Computed values

- CoAlF₆ (P1̄, no. 2): r2SCAN+U elastic constant C44 74.4 GPa, elastic constant C55 70.7 GPa, elastic constant C66 56.9 GPa, elastic constant C14 -35.0 GPa, elastic constant C15 2.8 GPa, elastic constant C16 6.5 GPa
- Cu₂ZnSiSe₃S (Cm, no. 8): r2SCAN+SOC (remark: The undoped crystal's own electrons and holes change the coefficient by 10 μV/K or more up to 10¹⁸ per cm³ at 900 K, and the second set's often at heavier doping and lower temperature too. Those values hang on the gap, and on giving electrons and holes the same relaxation time. r2SCAN usually makes a gap too narrow. HSE06 gives these bands a gap of 1.75 eV) conductivity-to-relaxation-time ratio (undoped, most conductive direction, 600 K) 0.00033 ×10¹⁸ per Ω m s, conductivity-to-relaxation-time ratio (undoped, most conductive direction, 900 K) 0.017 ×10¹⁸ per Ω m s, undoped electrical conductivity normalised by relaxation time τ (second principal axis, 600 K) 0.00030 ×10¹⁸ per Ω m s, undoped electrical conductivity normalised by relaxation time τ (second principal axis, 900 K) 0.016 ×10¹⁸ per Ω m s, smallest eigenvalue of the σ/τ tensor at zero doping and 600 K 0.00027 ×10¹⁸ per Ω m s, smallest eigenvalue of the σ/τ tensor at zero doping and 900 K 0.013 ×10¹⁸ per Ω m s
- CeCr₄S₈ (R3̄m, no. 166): DFT-r2SCAN valence-band hole effective mass within the ab plane 2.7 m0, effective mass of holes in the c direction 12 m0
- Cs₃O(NO₂) (I4cm, no. 108): DFT-r2SCAN valence-band hole effective mass within the ab plane 14 m0, effective mass of holes in the c direction 0.50 m0
- AgCd₂GaS₄(010) (Pmn2₁) with a Pd₃Te₂(110) (Cmcm) overlayer: r2SCAN+rVV10 with HSE06 band edges (remark: this method failed a lab check: a barrier's change between two metals on one substrate) n-type Schottky barrier 1.23 eV, p-type Schottky barrier 1.00 eV
- Y₄GeSbSe₂ (P2/m, no. 10): r2SCAN+rVV10 modulus of rigidity 47.8 GPa, modulus of elasticity in tension 118 GPa, Poisson's ratio 0.23, density 5.71 g/cm^3, bulk modulus 73.4 GPa, Ranganathan–Ostoja-Starzewski anisotropy index 0.68
- Sr₃CrN₄ (Pbca, no. 61): DFT-r2SCAN electron effective mass along a 1.0 m0, electron effective mass along c 1.6 m0, electron effective mass me* along the b direction 3.9 m0
- V₂MoAl (P4/mmm, no. 123): DFT-r2SCAN resistivity × MFP, worst axis 15.7 ×10⁻¹⁶ Ω m²
- CsUBr6 (R-3m): r2SCAN+U largest sphere-integrated spin magnetic moment 1.25 Bohr magnetons
- WNi₂(110) (Immm, no. 71), thickness t = 10.6 Å: DFT-r2SCAN surface formation energy 2.64 J/m^2
- LuN₂ (Fm3̄m, no. 225): DFT-PBEsol (remark: doubtful: the cell is unstable against strain in DFT) C11 -38.78 GPa, C12 244.2 GPa, C44 46.44 GPa
- K₂MnS₂ (Ibam, no. 72): r2SCAN0 max. atomic spin moment ms 4.485 Bohr magnetons [experiment: ordered moment = 2.279 μB (orthorhombic K2MnS2 type, single crystal, for Mn, 4 K, single-crystal neutron diffraction)]
- Tl₃Y₂PuTe₆ (C2/m, no. 12): r2SCAN+rVV10 unsigned on-site spin magnetic moment (Pu, w/ SOC) 4.81 Bohr magnetons
- RbCoOsP2 (I-4m2): DFT-r2SCAN intensity reflection coefficient at 450 nm 41 %, intensity reflection coefficient at 550 nm 44 %, intensity reflection coefficient at 633 nm 41 %, intensity reflection coefficient at 650 nm 41 %
- Pt2CuS4 (P-1): DFT-r2SCAN cell parameter a 6.228 Å, cell parameter along the b axis 6.395 Å, c 6.937 Å
- YPaSe4 (C2/m): r2SCAN+rVV10 average vibrational frequency of the yttrium atoms 141 1/cm, average vibrational frequency of the protactinium atoms 114 1/cm, average vibrational frequency of the selenium atoms 137 1/cm
- RbLiPdF₆ (P312, no. 149): DFT-r2SCAN magnitude of CQ(Li) 0.012 MHz, highest Li NQR frequency 0.006 MHz, principal component of the electric field gradient at the fluorine site 21.2 ×10²¹ V/m², EFG asymmetry parameter η at the F site 0.12
- La2AuAl (P4/mmm): DFT-r2SCAN bulk modulus K 59 GPa
- Rb2KGa3F12 (R-3m): DFT-r2SCAN bandgap (r2SCAN, SOC not included) 6.56 eV
- BaAgAl₂Sn (I4mm, no. 107): DFT-r2SCAN enthalpy of formation -0.38 eV/atom
- TbRuGa₃ (Pm3̄m, no. 221): DFT-r2SCAN lightness (L*) 78, CIELAB a* -2, CIE b* 3, C*ab 4
- rhombohedral BaTiO₃, uniaxially strained by -2.4% along [11̄00]: DFT-r2SCAN c 7.007 Å, density 6.027 g/cm^3, average nearest-neighbour interatomic distance 2.064 Å, smallest first-neighbour distance of oxygen 1.874 Å, longest center-to-vertex distance in the O coordination polyhedron 1.941 Å, mean strain normal to the load axis 0.695 % [experiment: unstrained BaTiO3 (R3m): a = 5.654, c = 6.954 Å (diffraction); unstrained BaTiO3 (tetragonal, P4mm): density = 6000 kg/m³]
- ScZrCS (P6₃mc, no. 186): DFT-r2SCAN calculated band-gap energy 0.00 eV
- amorphous Al60Zn27P13 oxide: r2SCAN+rVV10 (remark: a learned potential made the glass) harmonic heat capacity at 100 K 0.244 J/(g K), harmonic heat capacity at 150 K 0.382 J/(g K), harmonic heat capacity at 200 K 0.499 J/(g K), harmonic heat capacity at 250 K 0.593 J/(g K), harmonic heat capacity at 300 K 0.669 J/(g K), harmonic heat capacity at 400 K 0.775 J/(g K)